Calculated properties

Q: What does DFT-r2SCAN give for NaMnP in P4/nmm?
A: The electronic DOS in a window of about ±0.2 eV centered on the Fermi energy is 0.611 states/eV per atom, the spin polarisation of the electronic states near the Fermi level is -18.02 % and the largest atomic spin magnetic moment is 1.970 μB.
Experiment gives NaMnP (P4/nmm) an ordered moment of 3.63 μB (for Mn, at 15 K, by neutron diffraction).

Q: What does DFT-r2SCAN give for C3U2W in P6_3/mmc?
A: The calculated density is 14.80 g/cm³, the cohesive energy Ec is 7.19 eV/atom and the total density of states (TDOS) at EF is 0.41 per eV per atom.